Compound & Space group & Case & Method & Result & lab value \\
\hline
CaCu5-type NdIr5 & - & - & r²SCAN & interband imaginary permittivity ε″ at 0.5 eV 147; interband imaginary permittivity ε″ at 0.75 eV 88; interband imaginary permittivity ε″ at 1 eV 55; interband imaginary permittivity ε″ at 1.25 eV 47; interband imaginary permittivity ε″ at 1.5 eV 35; interband imaginary permittivity ε″ at 2 eV 21 & - \\
trirutile zinc tantalate(0 0 1) slab & - & film thickness 18.3 Å & HSE06 & calculated smallest valence-to-conduction band gap at the same k-point 4.054 eV & bulk ZnTa2O6 (Pbcn): band gap = 4.36 eV \\
Na2CuPS4 & I-4 & using the Ag2CuPS4 cell parameters & r²SCAN & mean high-frequency relative permittivity 4.881; long-wavelength refractive index n∞ averaged over polarisation directions 2.209; refractive index difference ne − no 0.175 & - \\
cubic lutetium oxide & - & - & r²SCAN & average linear thermal expansion coefficient at 300 K 6.2 ppm/K; mean coefficient of linear thermal expansion from 300 to 1000 K 7.3 ppm/K; fully quasi-harmonic thermal expansion coefficient at 300 K 6.3 ppm/K; average Gruneisen parameter at 300 K 1.24; isochoric temperature derivative of pressure at 300 K 3.0 MPa/K; zero-point lattice expansion ΔV/V 0.58 % of volume & linear thermal expansion coefficient = 5.5 10⁻⁶/K (295 K), Grüneisen parameter = 1.062 (Mn2O3 type, polycrystal, 293 K, 96% dense) \\